Computed values

Formula & Symmetry & System & measured & Theory & Remark & Result \\
\hline
ZnMo2O4 & Fd-3m & - & - & r2SCAN+U & In frozen waves, with the same functional and other k-points, the mode nearest to the one at 220 cm⁻¹ lies at 230, so that frequency is doubtful & highest mode slope 6.2 cm-1/GPa; highest mode Gruneisen parameter 1.70; least Gruneisen parameter of modes from 50 cm-1 -0.5; bulk modulus 169 GPa \\
TaNb2S3Se3 & P3m1 & - & - & optB88-vdW & doubtful: it includes the strain energy of another functional's geometry & energy of formation -1.06 eV/atom \\
MnPd2Pt5 & I4/mmm & - & - & r2SCAN & - & net moment 0.67 μB/atom \\
PuZrN2Te & P21/m & - & - & r2SCAN & - & magnetisation 0.48 T; spin polarisation at Fermi level 99 % \\
Pt2Si3 & P63/mmc & pressure: 8 GPa & - & PBEsol & - & density of states within about 0.2 eV of the Fermi level 0.266 states/eV per atom \\
sodium yttrium oxide & R-3m & - & - & r2SCAN & - & shear modulus 58 GPa; Young's modulus 144 GPa \\
CrIr8 & I4/mmm & - & - & optB86b-vdW & - & density of states within about 0.4 eV of the Fermi level 0.873 states/eV per atom \\
La4SbTe7 & P-4m2 & neutral La vacancy (next to 9 Te), 24-atom cell & - & WC & doubtful & density of states within about 0.4 eV of the Fermi level 0.388 states/eV per atom \\
CaNiRhSi2 & I-4m2 & - & - & r2SCAN & - & width of hyperbolic range 0.00 eV; mean interband ε2 from 800 to 2500 nm 35 \\
Rb2NaTiCl6 & Immm & - & - & r2SCAN+U+rVV10 & - & site moments (Ti) 0.83 μB \\
T′-La438 & - & - & - & r2SCAN+U & - & elastic constant (C11) 270 GPa; elastic constant (C12) 137 GPa; elastic constant (C13) 64.5 GPa; elastic constant (C33) 228 GPa; elastic constant (C44) 32.8 GPa; elastic constant (C66) 109 GPa \\
BaIr2Cu & R3m & - & - & r2SCAN & - & shear modulus 37.3 GPa; Young's modulus 99.1 GPa; Poisson ratio 0.33; density 10.6 g/cm³; hydrostatic bulk modulus 87.1 GPa; universal anisotropy index 9.6 \\
CsTmSiS4 & P212121 & - & - & r2SCAN & - & refractive indices for light polarised (along a) 2.158; refractive indices for light polarised (along b) 2.119; refractive indices for light polarised (along c) 1.953 \\
rhombohedral bismuth telluride & - & - & longitudinal speed of sound = 2600 m/s (bulk reference value), transverse speed of sound = 1.55 km/s (polycrystal, 300 K, resonant ultrasound), Debye temperature = 164 K (from elastic constants, continuous-wave resonance) & LDA & - & longitudinal speed of sound 3.01 km/s; transverse speed of sound 1.74 km/s; Debye temperature 172 K \\
Hf5ZnIn4 & P4/mmm & - & - & r2SCAN & - & unscreened plasma energy of free electrons 4.45 eV; least unscreened plasma energy over polarisations 2.72 eV; lowest plasmon 14.03 eV; sunlight absorbed by an opaque piece 46 %; daylight through a 10 nm film 27 %; width of hyperbolic range 0.00 eV \\
K3CeU2Se6 & C2/m & - & - & r2SCAN+rVV10 & - & electrons per atom (filled shells, U 5f) 3.1; band centre from the valence band top (filled shells, U 5f) -0.37 eV; electrons per atom (filled shells, Se 4p) 4.7; band centre from the valence band top (filled shells, Se 4p) -3.27 eV \\